Simulation summary

Ca3Cu2O4Br2 (I4/mmm) / r2SCAN+rVV10 / entropy of lattice vibrations at 50 K 22 J/(mol K) / entropy of lattice vibrations at 100 K 82 J/(mol K) / entropy of lattice vibrations at 200 K 200 J/(mol K) / entropy of lattice vibrations at 298 K 288 J/(mol K) / entropy of lattice vibrations at 600 K 465 J/(mol K) / entropy of lattice vibrations at 1000 K 602 J/(mol K)
La2NbO5 (Pnma) / r2SCAN meta-GGA / energy above the ground-state hull 91 meV atom⁻¹ / cohesive energy per atom 6.94 eV/atom / density of states at the Fermi level 0.17 per eV per atom / band value of the electronic specific heat coefficient 3.12 mJ/(mol K²) / ρ_calc 5.86 g/cm3
tetragonal barium molybdate(VI) (BaMoO4) / first-order quasi-harmonic phonons in HSE06 (with r2SCAN's k-mesh correction) / average linear thermal expansion coefficient at 300 K (HSE06) 14.1 ppm/°C / linear expansion coefficient α averaged over 300–1000 K with the HSE06 hybrid functional 14.9 ppm/°C / mode-averaged Gruneisen parameter ⟨γ⟩ from HSE06 at T = 300 K 1.29 / isochoric temperature derivative of pressure at 300 K from the HSE06 hybrid functional 2.43 MPa/K / Reuss bound on the bulk modulus at 300 K calculated with the HSE06 hybrid functional 54.9 GPa / constant-pressure heat capacity Cp at 300 K (HSE06) 117.0 J/(mol K) [measured: linear thermal expansion coefficient 8.53 10⁻⁶/K (powder, 298 to 1273 K, high-temperature X-ray diffraction), bulk modulus 56 GPa (scheelite, high-pressure synchrotron powder X-ray diffraction), heat capacity 114.7 J/(mol K) (298 K)]
La2Ir3Sn5 (Cmc2_1) / r2SCAN meta-GGA / energy above the ground-state hull 0.0 meV atom⁻¹ / cohesive energy per atom 5.25 eV/atom / density of states at the Fermi level 0.53 per eV per atom / band value of the electronic specific heat coefficient 12.5 mJ/(mol K²) / ρ_calc 10.78 g/cm3 / spin-orbit-corrected formation energy per atom -0.685 eV/atom